{"formula": "NiCuSn2", "sg": "#164", "xc": "SevenNet-0 (machine-learned potential)", "ΔE_f [eV/atom]": -0.16}
{"formula": "(PH3)(NH3)", "sg": "#8", "xc": "r2SCAN+D4", "ρ [g/cm3]": 0.96}
{"formula": "zinc-blende CdTe", "sg": "F-43m", "case": "+2.25% biaxial strain in the (111) plane", "xc": "r2SCAN+D3(BJ)", "strain energy [meV per atom]": 7.838, "direction-averaged in-plane stress σ_ip (positive for tension) [GPa]": 1.586}
{"formula": "Cr2SO6", "sg": "P42/mnm", "xc": "DFT (r2SCAN)", "maximum local spin moment [μ_B]": 2.740}
{"formula": "Al3VO6", "sg": "#7", "xc": "DFT-PBE", "mean atomic volume [Å3/atom]": 9.2}
{"formula": "BaSrTi2O6", "sg": "P4mm", "case": "neutral O vacancy (site 2 of 4), 30-atom cell, from the pure elements", "xc": "DFT-PBEsol", "ΔE_f [eV]": 5.29}
{"formula": "NaAg6Te4", "sg": "#139", "xc": "r2SCAN+rVV10", "mean absorption cross section per unit volume of a small sphere in water at wavelengths from 700 to 1350 nm [μm² per μm³]": 7.1, "mean absorption cross section per unit volume of a small sphere in water at wavelengths from 400 to 700 nm [μm² per μm³]": 9.0}
{"formula": "W2MoS5Te", "sg": "#8", "case": "neutral S vacancy (site 1 of 5), simulation box of 27 atoms", "xc": "GFN1-xTB (tight binding)", "remark": "doubtful: it relaxed to a cell whose proportions differ from the given one's by over 8%", "calculated width of the largest electronic gap close to E_F [eV]": 0.623, "calculated E_LUMO − E_HOMO [eV]": 0.623}
{"formula": "lanthanum lutetium oxide", "sg": "#161", "xc": "DD-RSH-CAM with spin-orbit coupling", "calculated smallest vertical gap relative to the band gap E_g, both from DD-RSH-CAM [eV]": 0.16}
{"formula": "thallium indium disulfide", "sg": "#194", "xc": "r2SCAN+rVV10", "effective hole mass m_h* along the direction of largest mass [mₑ]": 2.12, "energy separation between the highest and second-highest valence bands at the VBM k-point [eV]": 0.98, "minimum interband spacing to the next-higher band over near-edge electron states [eV]": 0.00, "smallest energy separation to the next band among states near the valence band maximum [eV]": 0.36, "limited electron density-of-states effective mass [mₑ]": 1.26}
{"formula": "rutile-type iridium oxide", "case": "(001) in-plane biaxial strain of +2.4%", "xc": "DFT (LDA)", "DOS within ~0.2 eV of E_F [states/eV per atom]": 0.504, "strain energy [meV per atom]": 18.09, "direction-averaged in-plane stress σ_ip (positive for tension) [GPa]": 11.20}
{"formula": "NiCr2Se2S2", "sg": "#12", "xc": "hybrid DFT (HSE06)", "ΔE_f [eV/atom]": -0.88}
{"formula": "NaTi2Cl6", "sg": "#162", "xc": "rev-vdW-DF2", "mean atomic volume [Å3/atom]": 22.8}
{"formula": "tetragonal lanthanum oxychloride", "xc": "DFT (r2SCAN)", "min. optical phonon freq. at Γ (imag. as negative) [cm-1]": 116.6}
{"formula": "Pt2GeSi", "sg": "P4mm", "xc": "MACE-MPA-0 (machine-learned potential)", "min. optical phonon freq. at Γ (imag. as negative) [cm-1]": 75.05}
{"formula": "NbTaW2", "sg": "#123", "xc": "PET-OMat-S (machine-learned potential)", "min. optical phonon freq. at Γ (imag. as negative) [cm-1]": 130.8}
{"formula": "NiHg", "sg": "Pm-3m", "case": "compare: mixture", "xc": "DFT-PBE", "DFT-PBE atomic volume [Å3/atom]": 15.61, "ΔE_f (PBE) [eV/atom]": 0.203, "experiment": "NiHg (P4/mmm): volume = 13.99 Å³/atom (diffraction)"}
{"formula": "Ta2AsP", "sg": "Imm2", "xc": "DFT-PBE", "lattice constant a [Å]": 3.379, "cell length b [Å]": 3.418, "c-axis length [Å]": 11.59}
{"formula": "LaB2C2", "sg": "I4/mcm", "xc": "r2SCAN, quasi-harmonic to first order", "α_V/3 at 300 K (r2SCAN) [10⁻⁶/K]": 4.9, "mean linear CTE (300–1000 K, r2SCAN) [10⁻⁶/K]": 6.3, "r2SCAN-calculated mean Grüneisen constant at 300 K": 1.09, "α_a (300 K, r2SCAN) [10⁻⁶/K]": 1.4, "r2SCAN b-axis CTE at 300 K [10⁻⁶/K]": 1.4, "r²SCAN linear thermal expansion coefficient α_c at 300 K [10⁻⁶/K]": 11.9}
{"formula": "BeMnCl4", "sg": "#82", "case": "double counting: following, kelvin: 600", "xc": "PBEsol+DMFT at 600 K, paramagnetic", "DMFT band gap in the paramagnetic phase [eV]": 6.1, "max. long-lived local moment m_z (DMFT, PM phase) [μ_B]": 4.9, "largest single-axis instantaneous local moment from dynamical mean-field theory [μ_B]": 4.88}
{"formula": "Ca3GeSe4", "sg": "#160", "xc": "r2SCAN+rVV10", "larger of the average electron and hole effective masses [mₑ]": 0.25}
{"formula": "In2IBr", "sg": "#59", "xc": "r2SCAN+rVV10, averaged at 300 K", "average effective mass of holes [mₑ]": 0.27}
{"formula": "K5CuSb2", "sg": "P63/mmc", "xc": "r2SCAN+rVV10", "calculated Kane energy parameter of the lowest vertical band-to-band transition [eV]": 0.00}
{"formula": "La2GeI2", "sg": "#164", "xc": "DD-r2SCANH with spin-orbit coupling", "bandgap difference (lowest direct − fundamental, DD-r2SCANH) [eV]": 0.12}
{"formula": "YHg", "sg": "#221", "xc": "DFT-PBEsol", "elastic stiffness c44 [GPa]": 39.69, "ν (Hill average)": 0.330, "longitudinal wave speed c_L in a polycrystal [km s⁻¹]": 3.391, "speed of sound (shear waves, polycrystal) [km s⁻¹]": 1.708, "Θ_D (elastic) [K]": 195.9}
{"formula": "MoSSe", "sg": "#8", "xc": "r2SCAN+D3(BJ)", "effective mass of electrons [mₑ]": 0.66}
{"formula": "NaLaCo2O6", "sg": "#23", "xc": "DFT (r2SCAN)", "ρ [g/cm3]": 5.89, "energy relative to competing phases [meV per atom]": 139, "E_coh [eV/atom]": 4.97, "D(E_F) [per eV per atom]": 0.25}
{"formula": "NaHg", "sg": "#65", "xc": "r2SCAN, from the optical spectrum", "Drude plasma energy ħω_p [eV]": 6.51}
{"formula": "U3Pt3Ga8", "sg": "#71", "xc": "DFT (r2SCAN)", "remark": "the magnetic order is undecided", "net magnetic moment μ [μB per atom]": 0.62}
{"formula": "KFe2OF5", "sg": "P4/mmm", "xc": "r2SCAN+U fit to orders, Monte Carlo", "T_N from exchange constants fitted to spin-configuration energies [K]": 461}
{"formula": "ZrNbB2", "sg": "Amm2", "xc": "DFT-PBE", "ρ [g/cm3]": 6.84, "energy relative to competing phases [meV per atom]": 47, "E_coh [eV/atom]": 7.16, "D(E_F) [per eV per atom]": 0.37}
{"formula": "SrTl", "sg": "#221", "xc": "PBEsol with the coupling to phonons", "electronic specific heat coefficient γ [mJ/(mol K²)]": 4.30}